{"formula": "H5C4NO4 (Pnma, Z = 4, 150 K, diffraction)", "source": "measured", "conventional cell volume [Å³]": 552.8}
{"formula": "BaHgO2 (P6322, Z = 6)", "source": "measured", "conventional cell volume [Å³]": 494.1}